DFT results

## Rb2KNaS4 in C2, no. 5
derived from G₀W₀@HSE06 results
G₀W₀ quasiparticle gap opening relative to HSE06: 1.48 eV

## 3C-SiC in F-43m, (110) surface, 9.3 Å film, hydrogen-capped
GLLB-SC results
calculated band gap Eg: 3.47 eV
lab value: bulk SiC (3C, F-43m): band gap = 2.2 eV (298 K)

## NbSCl3 in P2/c, no. 13
r2SCAN+D4 results
total magnetic moment per atom: 0.00 μ_B/atom

## Ta4Co2N in Fd-3m, no. 227
PBEsol+DMFT at 600 K with a fixed double counting, paramagnetic results
PM-state E_gap (DMFT): 0.0 eV
DMFT quasiparticle mass enhancement m*/mb: 1.3
DMFT electronic specific heat coefficient per formula unit: 42.1 mJ/(mol K²)
largest equal-time local moment ⟨m_z²⟩^(1/2) from dynamical mean-field theory (DMFT): 1.49 μ_B
maximum single-axis long-lived local moment of the paramagnetic phase from DMFT: 0.4 μ_B

## MgIn2 in I41/amd, no. 141, wavelength: 633, thickness: 10
PBE, for the best-conducting or the mean polarisation results
lowest plasmon excitation energy (polarization-averaged or polarized along the best-conducting direction): 11.10 eV

## BaIn4 in I4/mmm
r2SCAN results
r2SCAN square-wire resistivity ρ (w = 8 nm, T = 300 K): 54.9 micro-ohm cm

## CaNb2As2P in P-3m1, no. 164
PBE results
D_calc: 5.71 g/cm^3
formation energy with respect to competing phases: 142 meV/atom
cohesive energy: 5.02 eV atom⁻¹
DOS(EF): 0.50 per eV per atom

## rock-salt LiI, uniaxially strained by +2% along [001], zero transverse strain
PBEsol results
average nearest-neighbour interatomic distance: 2.950 angstrom
d_min(I–first shell): 2.950 angstrom
longest I bond length in the first coordination shell: 3.009 angstrom

## RbPbBiFe2S6 in C2/m, no. 12
r2SCAN results
atomic volume: 24.1 Å^3/atom

## ZrAg in P4/nmm, no. 129, at the lattice parameters of TiAg
revPBE results
calculated band gap Eg: 0.00 eV

## Y2PtTe2 in R-3m
r2SCAN+rVV10 results
D_calc: 6.74 g/cm^3
formation energy with respect to competing phases: 364 meV/atom
cohesive energy: 5.14 eV atom⁻¹
DOS(EF): 0.10 per eV per atom

## In6AlAs5Sb2 in Cm, no. 8, -1% uniaxial deformation along [010]
PBEsol results
calculated band gap Eg: 0.00 eV

## La3Ir4Ge4 in I-43m, no. 217
r2SCAN results
total magnetic moment per atom: 0.09 μ_B/atom

## L11 PtCu in R-3m
r2SCAN results
ρ0 × λ (∥ c): 15.27 10⁻¹⁶ Ω m²

## Ta2WN3 in P-62m, no. 189
MACE-MPA-0 (machine-learned potential) results
remark: without LO-TO splitting
highest-frequency Γ mode without LO–TO splitting: 490 cm⁻¹

## half-Heusler YPtBi, uniaxially strained by +1.6% along [001], zero transverse strain
PBEsol results
lowest Γ-point phonon frequency excluding acoustic modes (imaginary reported as negative): 110.5 cm⁻¹

## K2S3 in Cmc21, no. 36
PBE results
atomic volume: 28.5 Å^3/atom
lab value: volume = 27.08 Å³/atom (diffraction)

## Zr2CuSb3 in P-4m2, no. 115, compare: mixture
PBEsol results
V_PBEsol: 21.39 Å^3/atom
E_f (PBEsol): -0.517 eV atom⁻¹
lab value: volume = 22.51 Å³/atom (diffraction)

## cubic Na3SbSe4, (001) in-plane biaxial strain of +0.5%
r2SCAN results
strain energy per atom: 0.113 meV/atom
average in-plane stress (tensile positive): 0.189 GPa

## HfZrGeSiO8 in I-4
MACE-MPA-0+D3(BJ) (machine-learned potential) results
elastic constant C44: 77.89 GPa
highest Γ-point phonon frequency of the simulation cell: 810.7 cm⁻¹
ΔE_mix vs. I-4 Zr2GeSiO8 and I-4 Hf2GeSiO8: 2.021 meV/atom
Hill-averaged Poisson ratio: 0.316
longitudinal sound velocity vl (polycrystalline): 7.227 km s⁻¹
polycrystalline transverse sound velocity: 3.749 km s⁻¹

## ordered AgTe0.5S0.5 in P21/c, no. 14
PBE results
E_form: -0.01 eV atom⁻¹

## B32 LiAl, (001) biaxial strain, ε∥ = +2%, ε⊥ = 0
PBEsol results
resistivity–mean free path product in the basal plane: 29.74 10⁻¹⁶ Ω m²
ρ0 × λ (∥ c): 37.96 10⁻¹⁶ Ω m²
strain energy per atom: 4.026 meV/atom
average in-plane stress (tensile positive): 1.968 GPa

## U2PN5 in Cmc21, no. 36
r2SCAN results
E_form: -1.22 eV atom⁻¹

## ordered GaAs0.25P0.75 in P-43m, no. 215
SCAN results
remark: doubtful: the cell isn't fully relaxed
calculated band gap Eg: 1.62 eV
lab value: GaAs0.25P0.75 (alloy, F-43m): band gap = 2.12 eV (300 K, indirect, single-crystal epitaxial film, optical measurement)

## TlIn2Cl3 in Cmcm, no. 63
r2SCAN+rVV10 results
atomic volume: 28.6 Å^3/atom

## KTa3S6 in P-62m, no. 189
vdW-DF3-opt2 results
E_form: -1.28 eV atom⁻¹

## Ni2Al in Cmmm
r2SCAN results
D_calc: 7.13 g/cm^3
formation energy with respect to competing phases: 22 meV/atom
cohesive energy: 4.79 eV atom⁻¹
DOS(EF): 0.46 per eV per atom

## TiMoN in I41md
r2SCAN results
lowest Γ-point phonon frequency excluding acoustic modes (imaginary reported as negative): 119.3 cm⁻¹

## HgSnCl6 in P312
r2SCAN+rVV10 results
atomic volume: 24.7 Å^3/atom

## zinc-blende InSb
r2SCAN+rVV10 results
B0: 46 GPa
lab value: bulk modulus = 47.4 GPa (zincblende)

## GdScRu6C2 in Fm-3m, no. 225
r2SCAN results
E_form: -0.23 eV atom⁻¹

## InBPSb in R3m, no. 160, (0001) in-plane biaxial strain of -1.5%
PBE+rVV10L results
strain energy per atom: 5.229 meV/atom
average in-plane stress (tensile positive): -2.548 GPa